We ran PBEsol, Reuss's bound at 300 K on NiDy₂As₂ (P6₃/mmc) and found that its B_R (300 K, PBEsol) is 101 GPa.
When Cu₃EuBa₂O₆ (P4/mmm) is calculated with DFT (r2SCAN), the site magnetic moment (max.) is 6.07 μ_B, the net magnetization is 0.00 T, the magnitude of the spin polarisation of the Fermi-level density of states is 0.0 % and the lowest energy among non-FM spin configurations, referenced to FM is -117 meV per magnetic atom.
We ran DFT (PBE) on zinc-blende HgSe (F-43m) and found that its theoretical electronic band gap is 0.00 eV. In the lab, it shows a band gap of 0.0 eV (zero-gap material).
When the (0001) surface of CrSr₃N₃ (P6₃/m) (10.4 Å slab) is calculated with DFT (r2SCAN), the E_vac − E_VBM is 2.44 eV.
When Sn₂Ag₂Ca₂Te₅ (P3m1) is calculated with DFT (r2SCAN), the V/N is 30.4 Å³ per atom.
When FeO₅S (P4/n) is calculated with r²SCAN+U, the site magnetic moment (max.) is 3.42 μ_B, the net magnetization is 0.62 T, the magnitude of the spin polarisation of the Fermi-level density of states is 95 % and the lowest energy among non-FM spin configurations, referenced to FM is -8 meV per magnetic atom.
When SnCo₂Ag₂Se₅ (C2) is calculated with DFT (r2SCAN), the theoretical smallest direct gap is 1.03 eV.
When C₂NS₂Cl₃ (P-1) is calculated with r²SCAN+D4, the V/N is 20.6 Å³ per atom. In the lab, C2NS2Cl3 (P212121) shows a volume of 20.87 Å³/atom (193 K, diffraction).
When Pa6Ni16Si7 (Fm-3m) is calculated with DFT (r2SCAN) (remark: the magnetic order is undecided), the net magnetic moment μ is 0.05 Bohr magnetons per atom.
When AlNaSi (P4/nmm) is calculated with r²SCAN+rVV10, the heat of formation is -0.14 eV atom⁻¹.
When hexavanadium tridecaoxide (C2/m) is calculated with the learned potential PET-OMATPES, at its own relaxed structure and not DFT's, the equilibrium volume predicted by a machine-learned interatomic potential is 11.39 Å³ per atom, the MLFF-predicted E_form after MLFF relaxation is -2.460 eV atom⁻¹ and the formation energy with respect to competing phases, with relaxations and energies from the same ML interatomic potential is 71 meV atom⁻¹. Experiment gives it a volume of 11.49 Å³/atom (diffraction) and a formation enthalpy of -1062 kcal/mol (298 K).
When Th₂La₂O₇ (P-4m2) (temperature: 300) is calculated with Boltzmann equation in PET-OMat, on a structure that the potential relaxed and DFT didn't, the average lattice thermal conductivity at 300 K from the Boltzmann transport equation with a machine-learned potential is 4.03 W/(m·K), the lattice contribution to the thermal conductivity at 300 K, maximum over all directions (Boltzmann transport, machine-learnt potential) is 5.20 W/(m·K), the MLIP-BTE phonon thermal conductivity at 300 K, minimised over all directions is 1.70 W/(m·K), the highest-to-lowest directional ratio of lattice thermal conductivity κ_l at 300 K obtained by solving the BTE with a machine learning potential (MLP) is 3.06, the κ_L,avg (300 K, isotopically pure, BTE, MLIP) is 4.03 W/(m·K) and the MLIP-predicted mean relative line width of the phonon modes at 300 K from the Peierls-Boltzmann equation is 3.8 %.
When GeSi₂N₄ (Cc) ((001)-plane biaxial strain: +1%) is calculated with PBEsol+D3(BJ), the CBM effective mass is 0.49 m0.
When BeSiO3 (Ibca) is calculated with hybrid DFT (HSE06), the V/N is 10.8 Å³ per atom.
We ran DFT (PBEsol) on fcc technetium and found that its shear sound speed (polycrystalline) is 3.576 km s⁻¹ and its Debye characteristic temperature from elastic data is 493.1 K. Experimentally, Tc (P63/mmc) has a Debye temperature of 422 K (298 K). Experimentally, Tc (hcp, P63/mmc) has a transverse speed of sound of 3270 m/s, or 3.27 km/s (polycrystal, 298 K).
We ran r²SCAN+U on molybdenum(III) bromide (P6₃/mcm) and found that its theoretical density is 4.26 g cm⁻³. Experimentally, it has a density of 4.89 g/cm³ (hexagonal, 298 K).
We ran DFT (PBEsol) on Al₂InP₃ (I-4m2) and found that its minimum optical phonon frequency ω_min at the Γ point (imaginary modes negative) is 84.31 cm-1, its average lattice thermal conductivity at 300 K is 28.68 W/(m·K), its κ_ph(300 K) perpendicular to the c axis is 33.02 W/(m·K) and its lattice thermal conductivity (κ_xx + κ_yy + κ_zz)/3 at 300 K with one isotope per element is 28.74 W/(m·K).
We ran DFT (PBEsol) on L11 CuPt (R-3m) and found that its heat of formation is -0.16 eV atom⁻¹.
We ran PBE+D3(BJ) on GaBP2 (R3m) (+1% biaxial strain in the (0001) plane) and found that its shear modulus (VRH average) is 78.56 GPa, its Hill-averaged Young's modulus is 187.3 GPa, its elastic constant C11 is 195.1 GPa, its elastic constant C12 is 41.40 GPa and its elastic constant C13 is 43.84 GPa.
When 3R-RhCuO₂ is calculated with DFT (PBEsol), the shear modulus (VRH average) is 46.19 GPa, the Hill-averaged Young's modulus is 128.1 GPa, the elastic constant C11 is 235.4 GPa, the elastic constant C12 is 114.7 GPa and the elastic constant C13 is 171.9 GPa.
We ran r²SCAN+rVV10 on Au₂HgSiTe₄ (I-42m) and found that its net magnetic moment μ is 0.00 Bohr magnetons per atom.
When NaSbP₂O₈ (C2/m) is calculated with r²SCAN+rVV10 (remark: without LO-TO splitting), the highest Γ-point phonon frequency is 1308 cm-1.
When caesium perrhenate (Pnma) is calculated with DFT (r2SCAN), the theoretical density is 5.16 g cm⁻³, the energy relative to competing phases is -202 meV atom⁻¹ and the cohesive energy (E_coh) is 5.32 eV atom⁻¹. Experimentally, it has a density of 4.99 g/cm³ (orthorhombic H0_4).
We ran r²SCAN+D3(BJ) on Se₅S (P1) (under uniaxial strain of +1% in the [001] direction) (remark: doubtful) and found that its direction-averaged hole mass m_h (harmonic mean) is 0.480 m0.
When a freestanding sheet of NbSeSBr₂ (P-1) (1L) is calculated with PET-OMat-S+D3(BJ) (machine-learned potential), the cleaving energy is 0.29 J/m².
When Rb2Ni3S4 (Fmmm) is calculated with r²SCAN+rVV10, the theoretical density is 4.06 g cm⁻³, the energy relative to competing phases is -95 meV atom⁻¹ and the cohesive energy (E_coh) is 4.07 eV atom⁻¹.
We ran r²SCAN+rVV10 on Li₆KI₇ (Cmc2₁) and found that its lowest Γ-point optical vibrational wavenumber is 17 cm-1 and its highest Γ-point phonon frequency including LO–TO splitting is 338 cm-1.
When wurtzite magnesium telluride (P6₃mc) (under 2 GPa pressure) is calculated with PBE+D3(BJ), the V/N is 31.4 Å³ per atom. Measurements on MgTe (P63mc) at ambient pressure find a volume of 33.00 Å³/atom (diffraction).
When Ba2UO2Cl2F4 (C2/m) is calculated with an independent-particle absorption spectrum (r²SCAN, shifted to HSE06's gap), the independent-particle electronic dielectric constant is 2.92, the Abbe number is 42.3, the polarization anisotropy of the absorption onset is 0.90 eV and the theoretical optical absorption edge minus bandgap is 1.14 eV.
When AgRu₃ (P4/mmm) is calculated with DFT (r2SCAN), the incompressibility is 231 GPa.
When TaNbC₂ (P4/nmm) is calculated with DFT (PBEsol), the heat of formation is -0.66 eV atom⁻¹.
We ran r²SCAN+rVV10 on Ir₂KTe₂ (I4/mmm) and found that its heat of formation is -0.08 eV atom⁻¹.